Calculated properties

Within HSE06, C15H22O (P2_1, monoclinic) is found to have a calculated minimum direct energy gap of 4.66 eV and a calculated band gap including spin-orbit coupling of 4.66 eV.
columbite TiO2 was studied in PBEsol+DMFT, where its calculated electronic band gap equals 4.13 eV. Measurements on TiO2 (Pbcn) find a band gap of 3.18 eV (powder, nanostructure, valence-loss EELS and UV-VIS diffuse reflectance).
Within r²SCAN+U+rVV10, VBr2 (P-3m1) is found to have a highest spin moment in any atom-centred sphere of 2.57 μB.
Within r²SCAN, the diamond cubic Si(111) surface (Fd-3m, cubic) (top layer Si, then Si) is found to have a directionally averaged tensile surface stress of -0.7 N/m.
ScHf2AuN (P4/mmm, tetragonal) was studied in r²SCAN, where its scandium electric field gradient (Vzz) equals -6.19 ×10²¹ V/m², its ηQ(Sc) equals 0.00, its unsigned quadrupole coupling constant (QCC) of Sc equals 32.9 MHz and its highest ν_NQR(Sc) equals 7.05 MHz.
Within r²SCAN+rVV10, PdSe2 monolayer contacted by TiN(110) (remark: the sheet didn't stay whole) is found to have an unrelaxed W_sep of 2.01 J m⁻², an interfacial spacing of 2.22 angstrom, a work function Φ of the contact of 3.06 eV and a change in vacuum level upon adsorption of the 2D material of 1.67 eV.
A pair made of a phosphorus-for-silicon substitution and a phosphorus-for-silicon substitution (PSi–PSi) in Si2N2O (Cmc2_1, orthorhombic) was studied in HSE06, where its association energy (positive if bound) for (P_Si-P_Si)²⁺ from P_Si¹⁺ + P_Si¹⁺ equals -0.86 eV, its association energy (positive if bound) for (P_Si-P_Si)⁰ from P_Si¹⁻ + P_Si¹⁺ equals 1.89 eV and its association energy (positive if bound) for (P_Si-P_Si)²⁻ from P_Si¹⁻ + P_Si¹⁻ equals 0.28 eV.
InSeS (P21/c) was studied in r²SCAN + SOC, where its intrinsic S at 900 K equals -376 μV K⁻¹.
V on Zn's site in YZnPO (R-3m) was studied in r²SCAN with HSE06 band edges, where its zero-phonon line (ZPL) for electron capture at q = +1 equals 1.24 eV, its E_rel (e⁻ capture at q = +1) equals 0.28 eV, its mean energy of the phonons coupled to electron capture by a center of charge +1 equals 37 meV and its emission peak energy for radiative electron capture in charge state +1 equals 0.96 eV.
LaRu2Ge2 (I4/mmm, tetragonal) was studied in PBEsol, where its frequency of the lowest Γ-point optical mode (negative values denote imaginary frequencies) equals 104.8 cm^-1.
SrRhZnSi2 (I-4m2, tetragonal) was studied in r²SCAN, where its N_4d(EF) of Sr in states/(eV·Sr atom) equals 0.47, its N_4d(EF) of Rh in states/(eV·Rh atom) equals 0.88, its N_3d(EF) of Zn in states/(eV·Zn atom) equals 0.025 and its N_3p(EF) of Si in states/(eV·Si atom) equals 0.44.
ScIr2Ga (Fm-3m, cubic) ((110) biaxial strain, ε = +2%) was studied in SCAN+rVV10, where its mean atomic volume equals 14.9 A^3/atom.
Within MS1, Nb4Ta3Mo2 (P-3m1) is found to have a mean atomic volume of 17.1 A^3/atom.
Bi4Fe2O9 (R3, rhombohedral) was studied in HSE06, where its calculated electronic band gap equals 3.03 eV.
The gallium vacancy (VGa) in GaAlSb2 (R3m, rhombohedral) (under the most favorable growth conditions for the defect) was studied in r²SCAN+rVV10 with HSE06 band edges, where its formation energy for EF in the middle of the band gap equals 2.01 eV.
Within r²SCAN, LaGd3V4O16 (C222, orthorhombic) is found to have a depth of the other spin channel's band edge below the valence band maximum of 0.00 eV and an energy separation between the spin-up and spin-down conduction band minima of 0.03 eV.
Within r²SCAN shifted to the HSE06 gap, RbPbPaO5 (C2/c) is found to have a direct absorption onset at α = 1 μm⁻¹ of 3.05 eV, a calculated absorption threshold measured from the band-gap energy of 0.12 eV, a direct absorption onset at α = 10 μm⁻¹ of 3.75 eV, a 589 nm absorption coefficient due to k-conserving transitions of 0.00 per μm and a limiting efficiency of a 0.5-micrometre-thick solar cell based on the direct absorption spectrum of 3.9 %.
Within PET-OMat-S (machine-learned potential), Ti2Ni2SiGe (P2_1/m, monoclinic) (at 4 GPa) is found to have a mean atomic volume of 13.3 A^3/atom.
The neutral germanium vacancy (VGe) (site 5 of 7) in Ge7C (Imm2, orthorhombic) (C-rich environment, 32 atoms per supercell) was studied in HSE06 (remark: doubtful: it includes the strain energy of another functional's geometry), where its ΔEf equals 2.91 eV.
Li2VO2F (C2/m) was studied in r²SCAN, where its Néel temperature TN equals 195 K, its magnetic transition temperature (MFA) equals 471 K, its Curie–Weiss temperature equals -161 K, its total magnon bandwidth W_mag equals 197 meV, its spin-wave velocity vsw (maximum) equals 34 km s⁻¹ and its lowest magnon velocity equals 0.68 km s⁻¹.
amorphous Hf0.48Y0.33Si0.19Ox was studied in r²SCAN+rVV10 (remark: a learned potential made the glass), where its vibrational specific heat (harmonic, T = 100 K) equals 0.146 J/(g K), its vibrational specific heat (harmonic, T = 150 K) equals 0.218 J/(g K), its vibrational specific heat (harmonic, T = 200 K) equals 0.274 J/(g K), its vibrational specific heat (harmonic, T = 250 K) equals 0.316 J/(g K), its vibrational specific heat (harmonic, T = 300 K) equals 0.348 J/(g K) and its vibrational specific heat (harmonic, T = 400 K) equals 0.390 J/(g K).
Within r²SCAN, NiIrPt2 (R3m, rhombohedral) is found to have a N_3d(EF) of Ni in states/(eV·Ni atom) of 0.67, a N_5d(EF) of Ir in states/(eV·Ir atom) of 1.29 and a N_5d(EF) of Pt in states/(eV·Pt atom) of 0.86.
YPt4Al (P4/mmm, tetragonal) (non-spin-polarized) was studied in r²SCAN, where its mass density equals 15.27 g/cm³, its cohesive energy Ec equals 6.19 eV per atom and its DOS(EF) equals 0.201 per eV per atom.
Within r²SCAN+rVV10 with HSE06 band edges, a Pm-3m LaSn3(100)/Ibam Ba2ZnAs2(010) stack (remark: this method failed a lab check: a barrier's change between two metals on one substrate) is found to have a barrier height ΦBn of 0.47 eV and a barrier height ΦBp of 0.65 eV.
A nitrogen-for-oxygen substitution (NO) in celestine (SrSO4) (Wyckoff 8d, x = 0.08, y = 0.02, z = 0.81) was studied in r²SCAN with HSE06 band edges, where its zero-phonon line (ZPL) for electron capture at q = 0 equals 5.37 eV, its E_rel (e⁻ capture at q = 0) equals 1.78 eV, its mean energy of the phonons coupled to electron capture by a center of charge 0 equals 79 meV, its emission peak energy for radiative electron capture in charge state 0 equals 3.59 eV and its luminescence band width at 300 K for capture of an electron by the defect with charge 0 equals 0.93 eV.
Within r²SCAN+D3(BJ)-ATM, Li3Ti3Ir3SnSi2 (Imm2, orthorhombic) is found to have an ε(0) of 29.1.
NaCd2InO4 (I-42m, tetragonal) was studied in r²SCAN, where its average electron effective mass equals 0.22 m₀.
VRh (Cmmm, orthorhombic) (under biaxial strain of +4.5% in the (100) plane, other dimensions fixed) was studied in r²SCAN (remark: without LO-TO splitting), where its highest phonon wavenumber at q = 0 (without LO–TO splitting) equals 296 cm^-1.
Rh5Fe (P4/mmm) (at 10 GPa) was studied in optB88-vdW (remark: not the ground state), where its D(E) averaged from about 0.2 eV below to about 0.2 eV above EF equals 1.222 states/eV per atom, its degree of spin polarisation around EF equals 4.46 % and its highest spin magnetic moment among all atomic sites equals 2.275 μB.
Ag2HgGeTe3S (Cm, monoclinic) was studied in HSE06 + SOC, where its electrical conductivity per relaxation time σ/τ of the undoped material at 300 K equals 4e-06 ×10¹⁸ per Ω m s, its electrical conductivity per relaxation time σ/τ of the undoped material at 600 K equals 0.0057 ×10¹⁸ per Ω m s and its electrical conductivity per relaxation time σ/τ of the undoped material at 900 K equals 0.095 ×10¹⁸ per Ω m s.
Ca2Ta2O7 (Cmc21) was studied in r²SCAN, where its spontaneous polarization Ps equals 2.1 μC/cm2, its upper-bound estimate of the polarization reversal barrier Eb equals 16.0 meV atom⁻¹, its upper bound to the double-well depth of the polar distortion equals 16.0 meV atom⁻¹, its upper limit of the intrinsic coercive field equals 141 MV/cm and its energy difference ΔE (non-polar reference minus polar structure) equals 16.0 meV atom⁻¹.
Na5BrI4 (I4/mmm, tetragonal) was studied in LDA, where its hole effective mass mh* harmonically averaged over directions equals 0.961 m₀.